Formula & Symmetry & System & lab value & Theory & Remark & Result \\
\hline
tetragonal Cd2AlPN4 & I-42m & - & - & r2SCANh & - & volume 11.9 Å³ per atom \\
AlO(OH) & R3m & - & - & r2SCAN+rVV10 & - & net magnetic moment 0.00 μB per atom \\
tetragonal ScAu2 & I4/mmm & - & - & PBEsol & - & bulk modulus 139 GPa \\
tetragonal Cd6Nb6O19Se2 & I-42d & - & - & HSE06, on the structure from r2SCAN, of the electrons alone, at long wavelengths & - & birefringence in HSE06 0.022; refractive index in HSE06 2.289 \\
brucite MgH2O2 & P-3m1 & +2% biaxial strain in the (0001) plane & - & r2SCAN+rVV10 & - & energy relative to the unstrained cell 3.697 meV/atom; mean in-plane stress, positive in tension 4.221 GPa \\
hexagonal ZnS & - & biaxial ε_∥ = -3%, (0001) plane & ZnS (phase not stated): electron mobility 140 cm²/(V s) (300 K, undoped); unstrained ZnS (phase not stated): hole mobility 10 cm²/(V s) (300 K, high-purity) & PBEsol on HSE06 bands + spin-orbit coupling & - & electron mobility at 300 K (mean over directions) 498.1 cm²/(V s); electron mobility at 300 K (in the strained plane, on average) 456.8 cm²/(V s); electron mobility at 300 K (normal to the strained plane) 580.7 cm²/(V s); hole mobility at 300 K (mean over directions) 52.84 cm²/(V s); hole mobility at 300 K (in the strained plane, on average) 60.89 cm²/(V s); hole mobility at 300 K (normal to the strained plane) 36.74 cm²/(V s) \\
tetragonal Pt5InSi & P4/mmm & antimony substitutional on silicon, sublattice concentration 1/4 & - & LDA & - & lattice constant a 3.958 Å; lattice constant c 7.088 Å; mean distance from the doped site to its 8 nearest neighbours 2.572 Å; change in volume per atom 2.592 % \\
half-Heusler TaFeSb & - & - & - & r2SCAN & - & formation energy -0.20 eV per atom \\
orthorhombic CsFeCl4 & Cmcm & - & - & r2SCAN+U+rVV10 & - & calculated least direct gap 1.92 eV \\
BaZn2Sb2 & Pnma & - & - & PBE & - & net magnetic moment 0.00 μB per atom \\
hexagonal LaCuSi & P-6m2 & - & LaCuSi (P63/mmc): volume 21.41 Å³/atom (diffraction) & PBEsol & - & volume 20.6 Å³ per atom \\
trigonal Zr2VN3 & P-3m1 & - & - & MACE-MPA-0 (machine-learned potential) & - & shear modulus (Hill average) 112.6 GPa; Young's modulus (Hill average) 291.3 GPa; elastic constant C11 393.4 GPa; elastic constant C12 151.5 GPa; elastic constant C13 168.0 GPa; elastic constant C33 356.8 GPa \\
orthorhombic Pb2BiNbO6 & Pmm2 & 4 GPa & - & r2SCAN+rVV10 & - & volume 15.6 Å³ per atom \\
rhombohedral ordered In0.5Ga0.5S & R3m & 2D sheet, 1-layer & - & PET-MAD-S 1.6+D3(BJ) (machine-learned potential) & - & cleavage energy 0.31 J/m² \\
monoclinic Rb2GeS3 & C2/m & - & - & r2SCAN+rVV10 & - & density 3.14 g/cm³; cohesive energy 3.62 eV/atom \\
TbCuS2 & P21/c & - & - & r2SCAN & - & formation energy -1.62 eV per atom \\
gray tin (Sn) & - & 1.5 GPa & - & PBEsol & - & density of states within about 0.2 eV of the Fermi level 0.056 states/eV per atom \\
rhombohedral RuTc(PO4)3 & R-3 & - & - & r2SCAN & - & density 3.62 g/cm³; cohesive energy 5.28 eV/atom \\
Li3PtH3 & P4/mmm & - & - & r2SCAN & - & net magnetic moment 0.00 μB per atom \\
orthorhombic PbPdO2 & Imma & - & - & HSE06+D3 & - & calculated least direct gap 1.36 eV; density 9.83 g/cm³; energy above competing phases -34 meV/atom \\
hexagonal HfN & P63/mmc & biaxial ε_∥ = -3%, (0001) plane & - & PBEsol & doubtful: the k-mesh, or the interpolation on it, may be too coarse & density of states within about 0.2 eV of the Fermi level 0.279 states/eV per atom; mean Fermi velocity 5.528 10⁵ m/s \\
cubic HfPt2Sn & Fm-3m & - & - & MACE-MPA-0 (machine-learned potential) & - & volume 18.5 Å³ per atom \\
monoclinic NaIO2F2 & P2/c & - & - & r2SCAN+rVV10 & with a line 80% as strong at 298 cm⁻¹ & strongest Raman line between 120 and 400 cm⁻¹ 150 cm⁻¹ \\
4H-Ag & P63/mmc & 7.5 GPa & - & r2SCAN & - & resistivity times mean free path, ρλ (in the basal plane) 8.298 10⁻¹⁶ Ω m²; resistivity times mean free path, ρλ (along c) 8.519 10⁻¹⁶ Ω m² \\